Simulation summary

Within GGA-PBEsol, Mg₂Cd₃S₅ in R3m (under an applied pressure of 0.5 GPa) is found to have a minimum optical phonon frequency ω_min at the Γ point (imaginary modes negative) of 29.73 cm-1, a ⟨ε∞⟩ of 5.320, a static refractive index n(0) averaged over directions of 2.307 and a linear birefringence (e-ray index minus o-ray index) of -0.025.

Within MACE-MPA-0 (machine-learned potential), hexagonal gadolinium sesquioxide in P-3m1 (+1% biaxial strain parallel to (10-10)) is found to have a total energy per atom referenced to zero strain of 0.824 meV/atom and a ⟨σ∥⟩ (tension positive) of 0.928 GPa.

Within r²SCAN, Y₂NbRh₅Zn₂ in P4/mbm is found to have a plasma frequency of 3.17 eV, a r.m.s. Fermi speed of 4.16 ×10⁵ m/s, a ρ0 × λ of 22.6 ×10⁻¹⁶ Ω m², a smallest principal plasma frequency of 2.48 eV, a largest intraband plasma frequency of 4.22 eV and a best-axis ρλ of 12.8 ×10⁻¹⁶ Ω m².

ScNiBN in P4/nmm was studied in r²SCAN, where its free-carrier plasma energy without interband screening equals 4.67 eV, its smallest principal value of unscreened ħω_p equals 4.47 eV, its position of the lowest plasmon resonance equals 5.63 eV, its solar absorptance of an opaque sample equals 53 %, its visible transmittance T_vis at a film thickness of 10 nm equals 43 % and its spectral width of the hyperbolic regime equals 0.00 eV.

C₄H₈F₄MoN₂O₄Zn in P3₁21 was studied in r²SCAN+rVV10, where its in-plane (ab) hole effective mass equals 2.3 mₑ and its hole effective mass along c equals 16 mₑ.

Within HSE, a substitutional germanium impurity at the silicon site (GeSi) (next to 9 Ir and 1 Ni) in Ir₃NiSi₂ in Pmc2₁ (1/8 substitution) is found to have an electronic DOS in a window of about ±0.4 eV centered on the Fermi energy of 0.399 states/eV per atom.

Within a hybrid's calculation of manganese's light (HSE06 ΔSCF on r²SCAN+U's structure, scaled to measurement), Mg₄TeSe₃ in R3m is found to have an emission energy Eem of Mn²⁺ of 2.22 eV.

Within PET-OMAD-S (machine-learned potential), Sr₂ZnGa₃ in Pmm2 is found to have a minimum optical phonon frequency ω_min at the Γ point (imaginary modes negative) of 73.02 cm-1.

TiSnPtS₆ in P3m1 (-1.6% biaxial strain parallel to (0001)) was studied in rev-vdW-DF2 (remark: doubtful: the gap is so narrow that the bands may be inverted), where its harmonic mean of the directional hole effective masses equals 1.096 mₑ.

An oxygen interstitial (Oᵢ) in palladium(II) selenite in C2/m was studied in r²SCAN+rVV10 with HSE06 band edges (remark: further charges may be stable), where its N_unpaired (q = +1) equals 1, its N_unpaired (q = 0) equals 0.00 and its N_unpaired (q = -1) equals 1.

Within r²SCAN, chalcopyrite lithium indium ditelluride is found to have a magnetic moment per atom of 0.00 Bohr magnetons per atom.

Within r²SCAN+rVV10, SrAg₂Sn₂Cl₈ in Pnn2 is found to have a lightest principal electron mass of 0.76 mₑ, an effective electron mass mn* in the direction of largest mass of 3.30 mₑ, an interband spacing to the next-higher band at the electron band edge of 0.21 eV, a minimum CB to CB+1 separation ΔE_min around the CBM of 0.03 eV, a splitting between the spin-up and spin-down conduction band minima of 0.00 eV and an effective hole mass mh* along the direction of smallest mass of 1.12 mₑ.

Within r²SCAN+U and HSE06, CrSO₄·3H₂O in Cc is found to have a largest ωLO among the polar modes of 3605 cm-1.

Within HSE, a substitutional arsenic impurity at the selenium site (AsSe) in β-germanium(IV) selenide in P2₁/c (Wyckoff 4e, x = 0.43, y = 0.17, z = 0.4) is found to have a 0–0 transition energy for hole capture starting from charge state -1 of 1.45 eV, a Franck–Condon relaxation energy on hole trapping by the -1 charge state of 0.30 eV, an average phonon energy for hole capture in charge state -1 of 27 meV, a classical energy barrier for hole capture by multiphonon emission at charge -1 of 1.12 eV, a free-to-bound emission peak (radiative hole capture, initial q = -1) of 1.15 eV and an emission linewidth at 300 K for hole capture by the -1 charge state of 0.30 eV.

CuCrHfSe₄ in Imma was studied in r²SCAN, where its formation enthalpy equals -1.02 eV atom⁻¹.

Within r²SCAN, BeZn₃Se₂Te₂ in Pmm2 (under an applied pressure of 1.5 GPa) is found to have a maximum first-shell Te–neighbour separation r_max of 2.588 Å and a relative change in volume ΔV/V0 of -2.367 %.

Os (0001) on polar orthorhombic hafnia-structured ZrO₂ (110) was studied in r²SCAN+rVV10 with HSE06 band edges, where its n-SBH equals 2.43 eV.

The (01-1) facet of In₄Sn₃O₁₂ in P1 (terminated by O over O and 3 O, from the bulk band edges) was studied in r²SCAN, where its surface electron affinity χ equals 5.48 eV.

Within r²SCAN+rVV10 shifted to the HSE06 gap, BaCuSb in I41md is found to have a n∞ of 3.54, an ε_inf of 12.5, a refractive index n (λ = 589 nm) of 4.84, a long-wavelength birefringence of 0.342, a birefringence at 589 nm of 0.262 and a direct absorption onset at α = 1 μm⁻¹ of 0.97 eV.

AgZn₂GaO₄ in Ama2 was studied in r²SCAN, where its average volume per atom equals 12.7 A^3/atom.

Within r²SCAN+rVV10, P63/mmc Ti2InN(0001) on P-43m Cu3TaTe4(110) is found to have a d_min (film–substrate) of 2.48 Å and an interface dipole of -0.193 eV.

Ge on Ga's site next to Mg on Ga's site in beta-Ga2O3 in C2/m was studied in r²SCAN, where its (+1/0) level relative to the valence band maximum equals -0.07 eV.

Co3(C2O4)(SeO3)2 in C2/m (at 600 K) was studied in r²SCAN+U, where its median mean free path (MFP) of heat-conducting phonons equals 10 nm, its median group velocity of heat-carrying phonons equals 2.8 km/s and its median phonon lifetime (heat-carrying modes) equals 3.2 ps.

C₂₀H₁₈N₄O₁₂S₂ in P-1 was studied in r²SCAN+rVV10, where its principal EFG component Vzz at the S site equals 2.11 ×10²¹ V/m², its EFG asymmetry parameter η at the S site equals 0.74, its abs(CQ) for S equals 3.54 MHz and its highest S NQR frequency equals 1.92 MHz.